Lu2Pt2Cu [P4/mbm] was studied in r2SCAN, where its volume equals 19.6 A^3/atom.
When RbGeI3 (Pm-3m) is measured, the volume is 43.07 Å³/atom (diffraction). rhombohedral RbGeI3 [R3m] was studied in r²SCAN+rVV10, where its volume equals 41.2 A^3/atom.
Within PBEsol, CuS [Amm2] is found to have a bulk resistivity at room temperature of 25.1 uOhm cm.
Within r2SCAN, double perovskite Sr2AlTaO6 [Fm-3m] is found to have a mass per unit volume of 6.74 g cm⁻³, a formation energy with respect to competing phases of -60 meV per atom and a cohesion energy of 6.59 eV atom⁻¹.
SiAsBr [P3m1] was studied in r²SCAN+D4, where its formation energy equals -0.40 eV atom⁻¹.
Tl7Sb6S13 [R-3] was studied in r2SCAN, where its mass per unit volume equals 6.19 g cm⁻³, its formation energy with respect to competing phases equals 42 meV per atom, its cohesion energy equals 3.00 eV atom⁻¹ and its N(E_F) equals 0.36 per eV per atom.
RbB2F7 [C2] was studied in HSE06, on the structure from r²SCAN+rVV10, where its high-frequency dielectric constant (HSE06) equals 1.71.
Experimentally, InP (F-43m) has a hole mass of 0.6 m_e (zincblende). Within r²SCAN+rVV10, averaged at 300 K, zinc-blende InP [F-43m] is found to have a mean hole effective mass m_h* of 0.47 m0.
When AlBO3 (R-3c) is measured, the volume is 7.91 Å³/atom (diffraction). calcite-type AlBO3 [R-3c] was studied in PET-OMat-S (machine-learned potential), where its volume equals 8.1 A^3/atom.
Within r2SCAN, Cr3Pt [Pm-3n] is found to have a mass per unit volume of 10.45 g cm⁻³, a formation energy with respect to competing phases of 93 meV per atom, a cohesion energy of 4.18 eV atom⁻¹ and a N(E_F) of 0.59 per eV per atom.
Within r²SCAN+U, LaFeMoO6 [P3] is found to have a theoretical minimum direct energy gap of 2.30 eV.
Cs2RbNa3As2 [R-3m] (temperature: 300) was studied in PET-OMAD, anharmonic (SCPH) (on a structure that the potential relaxed and DFT didn't), where its static ω_min in the supercell (SCPH, ML potential, T = 300 K) equals -12 cm⁻¹, its SCPH static frequency of the lowest cell-doubling phonon at 300 K with an MLIP equals -12 cm⁻¹, its static-limit frequency of the softest q = 0 optical phonon (if polar) at 300 K from SCPH with a machine-learned force field equals 27 cm⁻¹ and its degree of anharmonicity σ at 300 K from SCPH with a machine-learning potential equals 0.42.